First-principles data

| Compound | Symmetry | Case | lab value | Method | Result |
|---|---|---|---|---|---|
| F1 Fe1 O3 Te1 | P21/c | - | - | HSE06 | highest Fe on-site moment magnitude within atom-centered spheres 4.03 μ_B; highest O on-site moment magnitude within atom-centered spheres 0.11 μ_B |
| Ti8RhBi2 intermetallic | C2/m | - | - | r²SCAN | density of states at the Fermi level with spin-orbit coupling 0.73 per eV per atom |
| Na2ScInO4 | P2/m | - | - | r²SCAN | electron effective mass along a direction 4° from [100] 0.33 m₀; me* along b 0.36 m₀; electron effective mass me* at 4° from the (001) normal 0.51 m₀ |
| InSe | I4/mcm | - | - | r2SCAN+rVV10 | average atomic basin volume of indium from Bader analysis 22.8 Å3; average atomic basin volume of selenium from Bader analysis 31.9 Å3 |
| Pt3Ag2 intermetallic | P-3m1 | - | - | r²SCAN | Pt-5d N(EF) per eV per Pt atom 0.91; Ag-4d N(EF) per eV per Ag atom 0.091 |
| HfSnTe4 (hafnium tin telluride) | Cmc21 | - | - | r2SCAN+rVV10 and r2SCAN | position of the strongest infrared absorption band 155 cm⁻¹; intensity of the strongest infrared line 147 km/mol; sum of infrared (IR) band intensities 628 km/mol; highest infrared-active longitudinal optical mode frequency 207 cm⁻¹ |
| 1T-PtS2 | P-3m1 | - | band gap 0.7 eV (powder, quoted from Hulliger) | DSH | theoretical band gap Eg 1.2 eV |
| Ni2AuCu8 | - | (001) film, about 11 Å thick (on the ordered crystal's own axes) | - | GGA-PBEsol | unit-cell edge length a 3.591 Å; unit-cell edge length b 13.01 Å; average nearest-neighbor distance ⟨dNN⟩ 2.448 Å; distance between the outermost atomic planes 10.42 Å |
| LaPdAu4 intermetallic | P-6m2 | - | - | r²SCAN | ε2 at 0.5 eV excluding the intraband (Drude) term 98; ε2 at 0.75 eV excluding the intraband (Drude) term 59; ε2 at 1 eV excluding the intraband (Drude) term 34; ε2 at 1.25 eV excluding the intraband (Drude) term 21; ε2 at 1.5 eV excluding the intraband (Drude) term 12; ε2 at 2 eV excluding the intraband (Drude) term 13 |
| Y12Ni6Te (yttrium nickel telluride) | Im-3 | - | - | r²SCAN | D(EF) 0.91 per eV per atom |
| Ni5Ge (nickel germanide) | Cmmm | - | - | SevenNet-l3i5 (machine-learned potential) | min. optical phonon freq. at Γ (imag. as negative) 140.0 cm⁻¹ |
| 8H-SiC | - | - | band gap 2.86 eV (8H, indirect, exciton gap) | HSE06 | theoretical band gap Eg 2.6 eV |
| La6CoTe2 | P-62m | - | - | r2SCAN+rVV10 | total ms (with SOC) 0.23 μB per formula unit |
| Gd2UN4 | Pbam | - | - | r²SCAN | electric field gradient Vzz at Gd -11.7 ×10²¹ V/m²; EFG asymmetry (Gd) 0.05; absolute value of eQV_zz/h at the gadolinium nucleus 359 MHz; max. NQR freq. (Gd) 179 MHz |
| Pr4NS3Cl3 | P63mc | (21-30) surface, ending in Cl (out of SCl) over SCl (out of PrNSCl), half a plane of Pr, half a plane of Pr, SCl, half a plane of Pr, PrN (out of PrNSCl), S (out of SCl) and SCl | - | r²SCAN | surface energy per unit area 0.4 J/m^2 |
| ordered Sn0.5Ge0.5O | Pc | +1% (010) biaxial strain | - | r2SCAN+rVV10 | median optical transition energy 4.992 eV; strain energy per atom 0.410 meV/atom; ⟨σ∥⟩ (tension positive) 0.623 GPa |